[DFT-r2SCAN] monoclinic La2Co2Ga2N (C2/m): lanthanum electric field gradient (V_zz) = 3.46 ×10²¹ V/m², EFG asymmetry parameter η at the La site = 0.71, unsigned quadrupole coupling constant (QCC) of La = 17.2 MHz, highest pure quadrupole resonance frequency of lanthanum = 3.50 MHz, cobalt electric field gradient (V_zz) = -2.38 ×10²¹ V/m², EFG asymmetry parameter η at the Co site = 0.52
[r2SCAN with spin–orbit coupling] orthorhombic Ag2SnTe2Se (Cmc21) (remark: The undoped crystal's own electrons and holes change the coefficient by 10 μV/K or more up to 10¹⁹ per cm³ at 300 K, up to 10²⁰ at 600 K and up to 10²⁰ at 900 K, and the second set's often at heavier doping and lower temperature too. Those values, of which some even have their sign reversed, hang on the gap, and on giving electrons and holes the same relaxation time. r2SCAN usually makes a gap too narrow. HSE06 gives these bands a gap of 0.37 eV): intrinsic electron or hole concentration at 300 K = 5.2e+17 per cm³, intrinsic electron or hole concentration at 600 K = 4.7e+18 per cm³, intrinsic electron or hole concentration at 900 K = 2e+19 per cm³
[DFT-r2SCAN] monoclinic WCuSi2 (Cm): net magnetic moment μ = 0.00 Bohr magnetons per atom
[DFT-r2SCAN] MgAuBiTe3 (P21/m): Θ_D (elastic) = 140.3 K
[r2SCAN with HSE06 band edges] rhombohedral ZnAlAsS (R3m), F_S, at the defect's most favorable μ limit: E_form (E_F at midgap) = 1.75 eV
[DFT-r2SCAN] orthorhombic CaAgAuAl2 (Imm2): interband imaginary permittivity ε″ at 0.5 eV = 65, interband imaginary permittivity ε″ at 0.75 eV = 29, interband imaginary permittivity ε″ at 1 eV = 18, interband imaginary permittivity ε″ at 1.25 eV = 15, interband imaginary permittivity ε″ at 1.5 eV = 16, interband imaginary permittivity ε″ at 2 eV = 13
[r2SCAN with spin–orbit coupling] trigonal TiMo2Se4S2 (P3m1) (remark: The undoped crystal's own electrons and holes change the coefficient by 10 μV/K or more up to 10²⁰ per cm³ at 300 K, up to 10²⁰ at 600 K and up to 10²¹ at 900 K, and the second set's often at heavier doping and lower temperature too. Those values, of which some even have their sign reversed, hang on the overlap, and on giving electrons and holes the same relaxation time. r2SCAN can close a real gap. HSE06 gives these bands a gap of 0.05 eV): intrinsic S at 300 K = -39 μV K⁻¹, intrinsic S at 900 K = 42 μV K⁻¹
[r2SCAN with spin–orbit coupling] rhombohedral CaSc2Ni9 (R-3m): magnetocrystalline anisotropy energy per unit volume = -0.18 MJ/m³, E_MAE = -0.019 meV per magnetic atom, μ₀M_spin = 0.17 T
[DFT-HSE06] Ti4ZrFe5 (P4/mmm): density of states within about 0.2 eV of the Fermi energy = 0.144 states/eV per atom
[DFT-r2SCAN] tetragonal BaTiCuAs2 (I-4m2), Mn as a dilute alloying solute (remark: it replaces Ti; with a chemical potential of -1.73 eV for the replaced atom): dissolution energy from the elemental solute = -1.42 eV
[DFT-r2SCAN] orthorhombic AgCu2F5 (Cmcm) (remark: without LO-TO splitting): maximum zone-center phonon frequency (no LO-TO splitting) = 528 1/cm
[DFT-HSE06] RbMgAgTe2 (I-4m2), -0.5% uniaxial strain along [001]: calculated electronic band gap = 2.34 eV
[r2SCAN+rVV10 with HSE06 band edges] monoclinic Cu3Ga3Te4Se2 (C2), Ga_Cu, 4c site at fractional coordinates (0.04, 0, 0.29), growth optimized for forming this defect (remark: further charges may be stable): E_form (E_F at midgap) = 1.40 eV
[DFT-r2SCAN] orthorhombic CaPdAg2 (Cmcm): interband imaginary permittivity ε″ at 0.5 eV = 54, interband imaginary permittivity ε″ at 0.75 eV = 41, interband imaginary permittivity ε″ at 1 eV = 36, interband imaginary permittivity ε″ at 1.25 eV = 21, interband imaginary permittivity ε″ at 1.5 eV = 14, interband imaginary permittivity ε″ at 2 eV = 8.7
[DD-r2SCANH] monoclinic CsCl2 (C2/m): calculated electronic band gap = 5.08 eV
[r2SCAN+rVV10] orthorhombic KCrS3 (Immm): NN Cr–S separation = 2.04 Å, NN K–S separation = 3.39 Å
[r2SCAN with HSE06 band edges] α-FeSi2 on Si(001): φ_Bn = 0.703 eV, φ_Bp = 0.416 eV [experimental value: FeSi2 on Si: Schottky barrier for electrons 0.83 eV ((111) face, n-type Si, tetragonal alpha-FeSi2, probably inhomogeneous contact, Richardson plot)]
[r2SCAN+DMFT at 600 K with U = 3 eV and a fixed double counting, paramagnetic] monoclinic Ca2PtSi2 (C2/m), u: 3.0, double counting: fixed, bands: r2scan, kelvin: 600: PM-state E_gap (DMFT) = 0.0 eV, m*/m_band (DMFT) = 1.00, Sommerfeld parameter γ per f.u. in dynamical mean-field theory (DMFT) = 3.9 mJ/(mol K²), max. long-lived local moment m_z (DMFT, PM phase) = 0.00 μB, largest instantaneous local magnetic moment along one axis from DMFT = 0.82 μB
[r2SCAN+rVV10] monoclinic SbBrO2F6 (P2/c): constant-volume specific heat capacity at 298 K = 0.574 J/g·K
[DFT-r2SCAN] orthorhombic Ba2Au3Si (Pmm2): C11 = 60.7 GPa, C12 = 33.5 GPa, C13 = 38.9 GPa, C22 = 114 GPa, C23 = 43.6 GPa, C33 = 96.0 GPa
[DFT-r2SCAN] orthorhombic ordered Rb0.5K0.5AuSe0.5S0.5 (Amm2): a = 6.720 Å, b lattice parameter = 6.613 Å, unit-cell parameter c = 8.200 Å, mass density = 5.738 g/cm3, avg. NN distance r_NN = 2.685 Å, d_min(S–first shell) = 2.319 Å
[r2SCAN+U] SrW4O12 (Im-3m): plasma frequency ω_p = 4.23 eV, Fermi velocity v_F (rms) = 7.39 ×10⁵ m/s, ρ_0 × λ = 20.3 ×10⁻¹⁶ Ω m², spin polarization of the current = 13 %
[r2SCAN with spin–orbit coupling] hexagonal SrSnSi3O9 (P-6c2), n-type conduction: S at carrier concentration 1e+18 cm⁻³ and T = 900 K = -549 μV K⁻¹, S at carrier concentration 1e+19 cm⁻³ and T = 900 K = -352 μV K⁻¹, S at carrier concentration 1e+20 cm⁻³ and T = 900 K = -170 μV K⁻¹
[DFT-r2SCAN] fischesserite (Ag3AuSe2): silver electric field gradient (V_zz) = -2.83 ×10²¹ V/m², EFG asymmetry parameter η at the Ag site = 0.65, selenium electric field gradient (V_zz) = 6.41 ×10²¹ V/m², EFG asymmetry parameter η at the Se site = 0.00
[DFT-r2SCAN] In5GaAl2O12 (P1), +1% biaxial strain in the (100) plane: a = 6.033 Å, b lattice parameter = 6.179 Å, unit-cell parameter c = 6.209 Å, mass density = 6.388 g/cm3, avg. NN distance r_NN = 1.971 Å, d_min(O–first shell) = 1.891 Å
[DFT-r2SCAN] orthorhombic FeB2 (Pmmn): reflectance at a wavelength of 450 nm = 44 %, reflectance at a wavelength of 550 nm = 40 %, reflectance at a wavelength of 633 nm = 43 %, reflectance at a wavelength of 650 nm = 43 %
[DFT-r2SCAN] cubic Ba2NiOsO6 (Fm-3m): net magnetic moment μ = 0.40 Bohr magnetons per atom [experimental value: Ba2NiOsO6 (P-3m1): saturation moment per atom 0.071 μB (powder, 5 K, SQUID isothermal magnetization)]
[OFR2] CdSc3Ag2 (P4/mmm): formation energy from the elements = -0.29 eV/atom
[DFT-PBEsol] tetragonal GaAl4N2P3 (I-4m2), (001) in-plane biaxial strain of +1.6%: lowest Γ-point phonon frequency excluding acoustic modes (imaginary reported as negative) = 89.94 1/cm
[r2SCAN+U] MnCr3(PO4)6 (P1): modulus of elasticity in shear = 48.8 GPa, Young modulus = 118 GPa, ν = 0.20, mass density = 3.15 g/cm3, hydrostatic bulk modulus = 65.9 GPa, universal anisotropy factor A_U = 0.45
[DFT-r2SCAN] tetragonal ordered ZnGe0.5Si0.5P2 (I-42m), keeping the Zn2GeSiAs4 lattice: calculated electronic band gap = 0.33 eV
[DFT-r2SCAN] hexagonal BaZnGe (P63/mmc): dimensionless electron–phonon coupling (EPC) strength λ = 0.19, relative contribution of the three lowest phonon branches to λ = 26 %, T_c = 0.00 K, T_c (anisotropic) = 0.00 K, electronic specific heat coefficient γ including electron-phonon enhancement = 1.4 mJ/(K² mol of formula units), spin-summed Fermi-level DOS = 0.17 per eV per atom